MnN in #160 by HSE -> calculated bandgap 0.00 eV
Hf$_7$Sc$_8$ZnN$_{16}$ in #166 by r²SCAN -> mean atomic volume 11.4 Å^3/atom
C$_4$H$_{12}$O$_{14}$P$_2$Zn in #2 by r2SCAN+rVV10 -> bulk modulus divided by modulus of rigidity 1.70, compressional wave velocity 4.81 km/s, transverse speed of sound 2.76 km/s, v$_m$ 3.07 km/s, Debye temperature 437 K, minimal lattice thermal conductivity (k$_{min}$) 1.3 W/(m·K)
FeB-type MnB in Pnma by vdW-DF3-opt2 -> spin moment per Mn atom 1.76 μ_B
Zr$_5$K$_4$O$_{12}$ in #164 by r²SCAN -> a-axis length 5.829 Å, length of lattice vector c 10.46 Å; vs experiment: a = 5.821, c = 10.437 Å (diffraction)
HfCrN in P4/nmm, +1% uniaxial strain along [001] by r2SCAN+rVV10 -> density of states N(E) averaged over approximately E$_F$ ± 0.2 eV 0.471 states/eV per atom, total energy per atom referenced to zero strain 1.164 meV/atom, axial stress under uniaxial loading (tensile positive) 3.690 GPa
CuHoS$_2$ in #62, vacancy on the sulfur sublattice, site 4c at 0.3 0.25 0.26 by r2SCAN with HSE06 band edges (remark: further charges may be stable) -> zero-phonon line for hole capture in charge state +1 1.40 eV, lattice relaxation energy for hole capture by the +1 charge state 0.72 eV, mean phonon energy E$_{ph}$ for capture of a hole by the +1 charge state 17 meV, Huang–Rhys factor S (lower bound, hole capture, q = +1) 41.7, classical barrier for nonradiative hole capture in charge state +1 0.16 eV, peak photon energy emitted if hole capture by the +1 charge state is radiative 0.68 eV
GaNi$_9$Y$_2$ in #65 by r²SCAN -> magnetic moment per atom 0.16 μB per atom